* Zn2Sn3O8 [P63mc]: r2SCAN meta-GGA (remark: signs depend on the cell's orientation) ionic contribution to the Pockels coefficient r<sub>33</sub> 0.96 pm/V, ionic contribution to the Pockels coefficient r<sub>51</sub> -0.31 pm/V, ionic contribution to the Pockels coefficient r<sub>13</sub> -0.27 pm/V
* Au<sub>3</sub>Ba<sub>2</sub>Si [Pmm2]: rMS-RPBEl density of states N(E) averaged over approximately E<sub>F</sub> ± 0.2 eV 0.611 states/eV per atom
* TaLiO<sub>2</sub> [P6<sub>3</sub>/mmc]: HSE06 hybrid DFT atomic volume 9.4 Å^3/atom
* Mg<sub>2</sub>BaP<sub>2</sub> [P-3m1], interstitial Mg (Mg<sub>i</sub>): DD-RSH-CAM (remark: further charges may be stable) ε(+/2+) − E<sub>v</sub> 1.88 eV, E<sub>c</sub> − ε(+/2+) 0.11 eV, ε(0/+) − E<sub>v</sub> 1.96 eV, E<sub>c</sub> − ε(0/+) 0.03 eV
* TlMgAcH [P4/nmm]: r2SCAN meta-GGA heat of formation -0.51 eV per atom
* SnHgTeO<sub>6</sub> [P-31c]: r2SCAN meta-GGA CBM effective mass 0.22 m₀
* CHA-type SiO<sub>2</sub>: r2SCAN meta-GGA Pugh ratio (K/G) 4.22, longitudinal sound velocity v<sub>L</sub> 7.68 km s⁻¹, v<sub>t</sub> 3.26 km s⁻¹, mean sound velocity v<sub>m</sub> 3.69 km s⁻¹, Debye temperature θ<sub>D</sub> 392 K, κ<sub>ph</sub>,min 1.0 W m⁻¹ K⁻¹ [experiment: SiO2 (C2/c): mean speed of sound = 5.042 km/s (measured elastic constants); SiO2 (amorphous): longitudinal speed of sound = 5.95 km/s (isotropic glass), transverse speed of sound = 3.76 km/s, Debye temperature = 498.5 K (298 K, from elastic constants, ultrasonic pulse)]
* Zr2MnOs3 [R-3m]: r2SCAN meta-GGA absolute local spin moment on Mn including SOC 3.05 Bohr magnetons, net spin magnetic moment including spin–orbit interaction 2.47 μB per formula unit
* CuNiTiSi<sub>2</sub> [I-4m2]: DFT-LDA atomic volume 12.6 Å^3/atom
* Tl2MoO4 [C2]: r2SCAN meta-GGA main Raman peak position 896 cm-1, area fraction of the most intense Raman line in per cent 35, Raman efficiency dS/dΩ of the most intense line 520 ×10⁻⁹ per cm per sr, Raman efficiency summed over all modes 1500 ×10⁻⁹ per cm per sr, orientationally averaged clamped-ion permittivity 4.26
* RbKLiI3 [C2/m]: r2SCAN+rVV10 hull distance 69 meV per atom, E<sub>coh</sub> per atom 2.82 eV per atom, mass per unit volume 3.48 g/cm³, DFT+SOC formation energy -1.514 eV per atom
* SnSi3C2Ge2 [P3m1], neutral Ge-on-Si antisite (site 1 of 6), 48-atom cell, from the pure elements: r2SCAN+D3(BJ) defect formation energy 0.53 eV
* Ni<sub>4</sub>HfCaSi<sub>4</sub> [P4/mmm]: r2SCAN meta-GGA worst-axis ρ<sub>0λ</sub> 13.0 ×10⁻¹⁶ Ω m²
* CuAu-ordered AlInAs<sub>2</sub> [P-4m2], holes: r2SCAN + spin-orbit coupling S (600 K, doping 1e+18 cm⁻³) 553 uV/K, S (600 K, doping 1e+19 cm⁻³) 361 uV/K, S (600 K, doping 1e+20 cm⁻³) 197 uV/K, S (600 K, doping 1e+21 cm⁻³) 83 uV/K
* rhombohedral PbCs<sub>4</sub>Br<sub>6</sub>, In-for-Pb substitution (InPb), substitution level 1/4: DD-RSH-CAM (remark: doubtful) calculated largest gap near E<sub>F</sub> 2.433 eV [experiment: undoped PbCs4Br6 (R-3c): optical gap = 3.6 eV (powder, 295 K, diffuse reflectance)]
* CoK<sub>2</sub>CsH<sub>6</sub> [R-3]: r2SCAN shifted to the HSE06 gap direct absorption onset at α = 1 μm⁻¹ 4.52 eV, calculated optical absorption onset relative to E<sub>g</sub> 0.25 eV, direct absorption onset at α = 10 μm⁻¹ 5.93 eV, α at 589 nm (direct transitions only) 0.00 per μm, limiting efficiency of a 0.5-micrometre-thick solar cell based on the direct absorption spectrum 0.0 %
* AuNi<sub>4</sub>Hf [F-43m]: r2SCAN+rVV10 atomic volume 12.7 Å^3/atom
* TlSe-type GaInTe<sub>2</sub>, holes: HSE06 + spin-orbit coupling S (900 K, doping 1e+18 cm⁻³) -4 uV/K, S (900 K, doping 1e+19 cm⁻³) 13 uV/K, S (900 K, doping 1e+20 cm⁻³) 104 uV/K
* Cd<sub>2</sub>Hg<sub>2</sub>MgSe<sub>5</sub> [I-4m2], negative charge carriers (e⁻): HSE06 + spin-orbit coupling S (600 K, doping 1e+18 cm⁻³) -293 uV/K, S (600 K, doping 1e+19 cm⁻³) -125 uV/K
* layered α-AlLiO<sub>2</sub>, negative charge carriers (e⁻): HSE06 + spin-orbit coupling S (300 K, doping 1e+18 cm⁻³) -411 uV/K, S (300 K, doping 1e+19 cm⁻³) -219 uV/K, S (300 K, doping 1e+20 cm⁻³) -72 uV/K
* BAl<sub>3</sub>P<sub>2</sub>As<sub>2</sub> [Pmm2]: DFT (PBEsol) (remark: doubtful) mean electronic dielectric constant ε<sub>∞</sub> 9.944, Tr(κ<sub>L</sub>)/3 at 300 K 25.12 W m⁻¹ K⁻¹, direction-averaged lattice contribution to the thermal conductivity at 300 K with every element isotopically pure 25.23 W m⁻¹ K⁻¹, polarization-averaged long-wavelength refractive index 3.154
* AgGeTe<sub>4</sub> [P2<sub>1</sub>/m]: r2SCAN+rVV10 Ag-4d N(E<sub>F</sub>) per eV per Ag atom 0.27, Ge-4s N(E<sub>F</sub>) per eV per Ge atom 0.051, Ge-4p N(E<sub>F</sub>) per eV per Ge atom 0.090, Te-5s N(E<sub>F</sub>) per eV per Te atom 0.016, Te-5p N(E<sub>F</sub>) per eV per Te atom 0.53
* Ac<sub>2</sub>NI<sub>2</sub>Cl [Ibam], 300 K: r2SCAN+rVV10 wavenumber below which vibrational modes carry 50% of the heat current 42 cm-1, wavenumber below which vibrational modes carry 90% of the heat current 231 cm-1
* AgPt<sub>2</sub>Cr [P4/mmm]: DFT (PBEsol) total magnetic moment per atom 0.00 μB/atom
* GaPtRuTi [I-4m2]: r2SCAN meta-GGA elastic constant C<sub>11</sub> 320 GPa, elastic constant C<sub>12</sub> 183 GPa, elastic constant C<sub>13</sub> 172 GPa, elastic constant C<sub>33</sub> 325 GPa, elastic constant C<sub>44</sub> 102 GPa, elastic constant C<sub>66</sub> 160 GPa
* BiSbO<sub>3</sub> [Pna2<sub>1</sub>], uniaxial [100] strain of +3%: r2SCAN meta-GGA strain energy 3.644 meV per atom, tension-positive uniaxial stress 2.242 GPa
* Hf<sub>2</sub>CS MAX phase [P6<sub>3</sub>/mmc]: r2SCAN meta-GGA bulk modulus B<sub>0</sub> 183 GPa
* Nb<sub>2</sub>ZrZnO<sub>8</sub> [P2], negative charge carriers (e⁻): HSE06 + spin-orbit coupling S (600 K, doping 1e+18 cm⁻³) -777 uV/K, S (600 K, doping 1e+19 cm⁻³) -579 uV/K, S (600 K, doping 1e+20 cm⁻³) -382 uV/K, S (600 K, doping 1e+21 cm⁻³) -194 uV/K
* tetragonal GeO<sub>2</sub>, H–vacancy complex (H<sub>i</sub>–V<sub>Ge</sub>): HSE06 hybrid DFT (remark: v_Ge–H_i can rearrange into a lower defect; shallow levels aren't counted) lower limit of the stable charge-state range -3 e
* Ir<sub>2</sub>HfScCa [I-4m2]: r2SCAN meta-GGA L* 74, a* -1, CIELAB b* (+ yellow, − blue) 4, CIELAB chroma C* 4
* CdCsP<sub>3</sub>O<sub>9</sub> [Pnma], antisite Cd on the Cs sublattice (CdCs): r2SCAN with HSE06 band edges ε(0/+) − E<sub>v</sub> 3.76 eV, E<sub>c</sub> − ε(0/+) 2.67 eV, ε(−/0) − E<sub>v</sub> 4.35 eV, E<sub>c</sub> − ε(−/0) 2.07 eV
* Au<sub>2</sub>NiF<sub>8</sub> [C2]: HSE06 hybrid DFT calculated E<sub>g</sub> (direct) 3.99 eV, calculated band gap with SOC 3.72 eV